Computed values

According to CAM-B3LYP, LaSeF in R-3m (with the lattice vectors of LaSF) has a calculated direct gap Eg,dir of 6.520 eV. In the lab, unstrained LaSeF (P4/nmm) shows a band gap of 2.2 eV.
According to DFT-r2SCAN, NaSrPt6B2 in P6/mmm has an imaginary part of the interband dielectric function at 3 eV of 10 and an imaginary part of the interband dielectric function at 5 eV of 5.3.
At the rMS-RPBEl level, Sn2AlTaO6 in R-3 shows a ΔEf of -1.92 eV per atom.
At the r²SCAN+SOC level, Cu2BeGeTe4 in I-4 (remark: The undoped crystal's own electrons and holes change the coefficient by 10 μV/K or more up to 10¹⁹ per cm³ at 300 K, up to 10²⁰ at 600 K and up to 10²⁰ at 900 K, and the second set's often at heavier doping and lower temperature too. Those values, of which some even have their sign reversed, hang on the gap, and on giving electrons and holes the same relaxation time. r2SCAN usually makes a gap too narrow. HSE06 gives these bands a gap of 0.52 eV) shows an intrinsic a-axis conductivity normalised by the relaxation time τ at 300 K of 0.60 ×10¹⁸ per Ω m s, an intrinsic a-axis conductivity normalised by the relaxation time τ at 600 K of 2.4 ×10¹⁸ per Ω m s, an intrinsic a-axis conductivity normalised by the relaxation time τ at 900 K of 5.1 ×10¹⁸ per Ω m s, an intrinsic σ/τ along c at 300 K of 0.62 ×10¹⁸ per Ω m s, an intrinsic σ/τ along c at 600 K of 2.4 ×10¹⁸ per Ω m s and an intrinsic σ/τ along c at 900 K of 5.0 ×10¹⁸ per Ω m s.
At the DFT-r2SCAN level, Hf3Fe8Sn in R3m (remark: metallic, and in good metals electrons carry most of the heat) shows a B/G ratio of 1.79, a P-wave velocity VP of 5.09 km s⁻¹, a vt of 2.88 km s⁻¹, a Debye velocity of 3.20 km s⁻¹, a Debye temperature θD of 391 K and a minimal lattice thermal conductivity (k_min) of 1.0 W m⁻¹ K⁻¹.
At the DFT-r2SCAN level, CdC7H2O6·3H2O in P1 (remark: signs depend on the cell's orientation) shows a piezoelectric modulus d11 of 11.6 pC/N, a piezoelectric modulus d12 of -2.4 pC/N, a piezoelectric modulus d13 of -3.8 pC/N, a piezoelectric modulus d14 of 7.2 pC/N, a piezoelectric modulus d15 of 7.0 pC/N and a piezoelectric modulus d16 of 9.3 pC/N.
At the DFT-r2SCAN level, Nb12InSn3 in Pmmm shows an average Bader volume of Nb of 17.6 Å^3, an average Bader volume of In of 20.8 Å^3 and an average Bader volume of Sn of 22.3 Å^3.
According to DFT-r2SCAN, MnNi6Zn3 in P2_1/m has a N_3d(EF) of Mn in states/(eV·Mn atom) of 0.24, a N_3d(EF) of Ni in states/(eV·Ni atom) of 0.59 and a N_3d(EF) of Zn in states/(eV·Zn atom) of 0.011.
At the DFT-r2SCAN level, Ca2Pd2Bi in Immm shows a bulk modulus B0 of 66 GPa.
At the DFT-r2SCAN level, Mo2FeNi6 in C2/m shows a ΔEf of 0.06 eV per atom.
According to r²SCAN+rVV10, Pt3Bi2Sb in Cmcm has a magnetization M of 0.00 μB/atom.
According to DFT-r2SCAN, BaCu2O4 in I41/a has an n-type DOS effective mass of 24 m0, an effective density of states in the conduction band at 300 K of 2.9e+21 cm^-3, a CB1–CB2 separation of 0.00 eV, a valence-band hole effective mass of 7.3 m0, a density-of-states mass md* for holes of 21 m0 and an effective density of states at the valence band edge at 300 K of 2.4e+21 cm^-3.
According to DFT-r2SCAN, YbPdIn4 in Cmcm (remark: metallic, and in good metals electrons carry most of the heat) has a B/G ratio of 2.46, a P-wave velocity VP of 3.40 km s⁻¹, a vt of 1.74 km s⁻¹, a Debye velocity of 1.95 km s⁻¹, a Debye temperature θD of 204 K and a minimal lattice thermal conductivity (k_min) of 0.47 W m⁻¹ K⁻¹.
At the DFT-r2SCAN level, tetragonal antiperovskite Cr3AsN shows a modulus of rigidity (G) of 97.0 GPa, a Young's modulus (Y) of 240 GPa, a ν of 0.24, a ρ of 6.83 g/cm³, a bulk modulus (K) of 153 GPa and a universal anisotropic index of 0.31.
At the AMSET without the carriers' screening of phonons (r²SCAN's bands fitted to HSE06's, with spin-orbit coupling) level, Zn3As2Se6 in I-43m (temperature: 900, bands: hse06, carriers: electrons, doping: 19) shows an n-type Seebeck coefficient S (10¹⁹ cm⁻³, 900 K, AMSET) of -442 μV K⁻¹, a maximum n-type power factor at 900 K (AMSET) of 5.3 μW/(cm K²), a maximum n-type power factor along the best axis at 900 K (AMSET) of 5.3 μW/(cm K²), an n-type power factor anisotropy at 900 K (AMSET, best-axis peak over worst-axis value at the same doping) of 1.0 and a zT_max (n-type, 900 K, assumed κ_lat) of 0.36.
According to r²SCAN+rVV10, BaAu2GeS4 in I222 has a B/G ratio of 3.16, a P-wave velocity VP of 2.95 km s⁻¹, a vt of 1.39 km s⁻¹, a Debye velocity of 1.57 km s⁻¹, a Debye temperature θD of 160 K and a minimal lattice thermal conductivity (k_min) of 0.38 W m⁻¹ K⁻¹.